Simulation summary

| Compound | Symmetry | Case | Theory | Remark | Result | lab value |
|---|---|---|---|---|---|---|
| Y3NiAlS7 | P63 | at 300 K | r2SCAN meta-GGA | - | lattice thermal conductivity along the a axis 1.6 W/mK; lattice thermal conductivity along the b axis 1.6 W/mK; lattice thermal conductivity along [001] 2.8 W/mK | - |
| Hf4MoGe3 | I4/mcm | - | r2SCAN meta-GGA | - | average Bader volume of Hf 15.5 Å^3; average Bader volume of Mo 17.8 Å^3; average Bader volume of Ge 21.1 Å^3 | - |
| ScAu$_2$In$_2$ | Pmmn, orthorhombic | - | r2SCAN meta-GGA | - | lightness (L*) 82; a* 1; CIELAB b* 5; chroma C* 5 | - |
| B2 CuBe | - | - | r2SCAN meta-GGA | - | V/N 9.6 Å3/atom | volume 9.82 Å³/atom (diffraction) |
| Hf2TiS6 | C2/m | - | HSE12 | - | calculated bandgap 1.62 eV | - |
| Rh2CuNi3 | Cmmm | - | r2SCAN meta-GGA | - | magnetic moment 0.71 μB/atom | - |
| K2Nd2US6 | C2/m, #12 | - | r2SCAN+rVV10 | - | splitting between the top valence band and the next same-spin band 0.05 eV | - |
| Ba2SiTe2Se2 | P21/m | - | r2SCAN+rVV10 | - | bulk modulus K 30 GPa | - |
| NbOCl$_2$ | C2, monoclinic | - | r2SCAN+rVV10 | - | in-plane effective electron mass m*$_e$,∥ 0.72 m₀; electron effective mass for density of states calculations 1.9 m₀; CB effective density of states at 300 K 6.4e+19 cm^-3; splitting between the lowest and second-lowest conduction bands 0.31 eV; m$_h$* 24 m₀; in-plane effective mass of holes 27 m₀ | - |
| YScPtAu | P4mm, tetragonal | - | r2SCAN meta-GGA | - | lightness (L*) 71; a* 2; CIELAB b* 23; chroma C* 23 | - |
| La$_2$TiO$_5$ | Pnma, orthorhombic | fluorine replacing oxygen, 4c site (0.49, 0.25, 0.1), most favorable growth conditions for this defect | r2SCAN with HSE06 band edges | further charges may be stable | formation energy at the VBM for charge state +1 -3.65 eV | - |
| Ag$_3$Sn | I4/mmm, tetragonal | - | r2SCAN meta-GGA | metallic, and in good metals electrons carry most of the heat | electron thermal conductivity k$_e$ at 300 K (WF law) 71 W/mK; B/G 3.91; longitudinal wave velocity 3.47 km/s; shear sound velocity 1.51 km/s; mean acoustic wave velocity 1.71 km/s; Debye temp. 191 K; κ$_{ph}$,min 0.51 W/mK | - |
| BaLaMg$_4$Pt$_2$ | Amm2, orthorhombic | - | r2SCAN meta-GGA | - | interband ε$_2$ at 0.5 eV 70; interband ε$_2$ at 0.75 eV 44; interband ε$_2$ at 1 eV 30; interband ε$_2$ at 1.25 eV 23; interband ε$_2$ at 1.5 eV 18; interband ε$_2$ at 2 eV 18 | - |
| Nb$_3$SiN | Cmcm, orthorhombic | (130) face | r2SCAN meta-GGA | - | surface energy per unit area 1.61 J/m2 | - |
| MgHgSn$_2$P$_4$ | I$\bar{4}$, tetragonal | - | r2SCAN+SOC | - | r²SCAN energy gap with spin-orbit interaction 0.98 eV | - |
| Fe3Co4Al | P4/mmm | - | r2SCAN meta-GGA | - | volume-normalized absorption cross section of a small nanosphere in water (400–700 nm) 12 μm²/μm³; volume-normalized absorption cross section of a small nanosphere in water (700–1350 nm) 5.9 μm²/μm³ | - |